First-principles data

| Compound | Space group | Case | Theory | Remark | Result | experiment |
|---|---|---|---|---|---|---|
| rhombohedral USc3Li4Se8 | R-3m | - | r2SCAN | - | mean Bader basin volume V_Bader of Li 4.0 Å³; mean Bader basin volume V_Bader of Sc 11.0 Å³; mean Bader basin volume V_Bader of U 20.9 Å³; mean Bader basin volume V_Bader of Se 34.5 Å³ | - |
| triclinic Au4S4I3Br | P1 | - | r2SCAN+D3(BJ) | - | formation enthalpy -0.2 eV/atom | - |
| monoclinic Sn2Mg2As3P | C2 | - | r2SCAN + SOC | - | undoped Seebeck coefficient at 600 K -652 uV/K; undoped Seebeck coefficient at 900 K -407 uV/K | - |
| rhombohedral WTaAgO6 | R3 | at 600 K | r2SCAN | - | lattice thermal conductivity κL 2.7 W/m-K; kL (no isotope scattering) 2.7 W/m-K; lattice thermal conductivity at a crystallite size of 100 nm 2.6 W/m-K; phononic thermal diffusivity 0.91 mm²/s; isochoric volumetric heat capacity 2.98 MJ/(m³ K); heat-capacity-weighted mean anharmonic linewidth relative to frequency (%) 6.6 | - |
| monoclinic Ho2S3 | P2_1/m | - | r2SCAN | - | formation enthalpy -2.4 eV/atom | - |
| monoclinic IrFe4V | C2/m | - | r2SCAN | - | single-crystal elastic constant C44 129 GPa; single-crystal elastic constant C55 110 GPa; single-crystal elastic constant C66 135 GPa; single-crystal elastic constant C15 -36.8 GPa; single-crystal elastic constant C25 2.8 GPa; single-crystal elastic constant C35 29.1 GPa | - |
| orthorhombic GdLaO3 | Pnma | - | r2SCAN | - | Néel temperature 2.6 K; molecular-field ordering temperature 3.8 K; Weiss temperature -4.1 K; bandwidth of the spin-wave dispersion 0.28 meV; fastest spin-wave speed 0.12 km/s; minimum spin-wave velocity 0.08 km/s | - |
| triclinic CdRaAs2O7 | P-1 | - | r2SCAN | - | E above hull 0.0 meV per atom; atomisation energy per atom 4.41 eV/atom; ρ_calc 5.96 g/cm³; ΔHf (incl. SOC) -1.844 eV/atom | - |
| orthorhombic Ga3Al2AsBi4 | Imm2 | on the lattice of Ga3Al2AsSb4 | TASK | doubtful: the gap is so narrow that the bands may be crossed or inverted | computed VBM–CBM gap 0.1 eV | - |
| Mg6S5Se | P-3m1 | - | PBEsol | - | formation enthalpy -1.5 eV/atom | - |
| rhombohedral Zn2PdBa | R-3m | +3.6% biaxial strain in the (0001) plane | HSE06 | - | frequency of the lowest Γ-point optical mode (negative values denote imaginary frequencies) 46.10 1/cm | - |
| monoclinic Zr3Hf2S7Se3 | Cm | freestanding sheet, 1 layer | HSE06+D3 | - | computed VBM–CBM gap 1.6 eV | - |
| monoclinic InNi2Ho4Ge4 | C2/m | - | r2SCAN | - | bulk modulus 99 GPa | - |
| rhombohedral SrTa2O11P2 | R-3m | hole carriers | r2SCAN + SOC | - | maximum S²σ/τ at room temperature 25 ×10¹⁰ W/(m K² s); maximum S²σ/τ at 600 K 26 ×10¹⁰ W/(m K² s); maximum S²σ/τ at 900 K 28 ×10¹⁰ W/(m K² s) | - |
| C6H4N2O4 | P21/c | at 3 GPa | HSE06+D3 | - | distance from oxygen to the furthest atom in its first coordination sphere 1.223 Å; volume strain εV -12.40 % | - |
| monoclinic Al2MnSe2S2 | C2 | - | r2SCAN + SOC | - | magnetocrystalline anisotropy K 0.021 MJ/m³; MAE 0.022 meV per magnetic atom | - |
| trigonal GaIn5As4Sb2 | P3m1 | - | HSE06 | - | computed energy gap between occupied and unoccupied states 0.025 eV | - |
| monoclinic CsZn4B3O9 | P2/c | - | r2SCAN | - | mean vibrational wavenumber of the Cs sublattice 65 1/cm; mean vibrational wavenumber of the Zn sublattice 189 1/cm; mean vibrational wavenumber of the B sublattice 893 1/cm; mean vibrational wavenumber of the O sublattice 497 1/cm | - |
| tetragonal ZnPdBaSb2 | P4/nmm | - | r2SCAN+rVV10 | - | occupation n_5p per Ba atom 6.0; DOS-weighted average of E − EF over occupied Ba 5p states -14.00 eV; occupation n_4d per Pd atom 9.4; DOS-weighted average of E − EF over occupied Pd 4d states -3.39 eV; occupation n_3d per Zn atom 10; DOS-weighted average of E − EF over occupied Zn 3d states -7.90 eV | - |
| cubic W2Sc (1 1 1) | Fd-3m | - | r2SCAN | - | E_vac − EF 3.0 eV | - |
| spinel Cr2CdSe4 | Fd-3m | - | RPBE | of the electrons alone, at long wavelengths | index of refraction 3.49; optical anisotropy Δn 0.000 | refractive index 3.02 (spinel, 298 K) |
| Sc2TeS2 | Immm | - | HSE06+D3 | - | magnetization M 0.0 μB per atom | - |
| trigonal La3SeI7 | P3m1 | - | r2SCAN+rVV10 | - | mean Bader basin volume V_Bader of La 23.1 Å³; mean Bader basin volume V_Bader of Se 43.5 Å³; mean Bader basin volume V_Bader of I 53.5 Å³ | - |
| Ca3CeTi4O12 | Pm | - | r2SCAN+U | - | spin polarization of the density of states at the Fermi level -98 % | - |
| BaAs3 | P21/c | - | r2SCAN+rVV10 | - | distance between nearest arsenic atoms 2.42 Å; distance between the nearest barium and arsenic atoms 3.38 Å | - |
| rhombohedral Ni3Co6NbTi2 | R3m | -1% biaxial strain in the (11-20) plane | PBEsol | - | cell volume per atom 11 Å³/atom | - |
| orthorhombic ordered Mg0.5Cd0.5Te | Pmn2_1 | - | r2SCAN | - | frequency of the lowest Γ-point optical mode (negative values denote imaginary frequencies) 31.41 1/cm; Tr(κL)/3 at room temperature 4.865 W/m-K; lattice thermal conductivity (κxx + κyy + κzz)/3 at room temperature with one isotope per element 4.971 W/m-K | - |
| monoclinic RuTl3Cl7 | Cm | 99Ru nuclear gamma resonance (NGR) spectrum | r2SCAN+rVV10 | - | Ru isomer shift relative to Ru metal -0.44 mm/s; quadrupolar coupling constant at the Ru nucleus 1.39 mm/s; electric field gradient Vzz at Ru 18.0 ×10²¹ V/m²; Ru-site field-gradient asymmetry parameter 0.36 | - |
| hexagonal Co3CeB2 | P6/mmm | - | r2SCAN | - | cell volume per atom 11 Å³/atom | volume 11.23 Å³/atom (diffraction) |
| orthorhombic VTaRu2O8 | Imm2 | +2.4% biaxial strain in the (010) plane | r2SCAN+SOC | - | density of electronic states g(E) within roughly 0.4 eV on either side of the Fermi level 0.428 states/eV per atom | - |
| tetragonal CuIrBa2O6 | I4/m | +2% biaxial strain in the (100) plane | HSE06 | doubtful | magnetization M 0.2 μB per atom | - |
| orthorhombic TiGdNaO4 | Pbcm | - | r2SCAN | - | average electron effective mass 0.94 mₑ | - |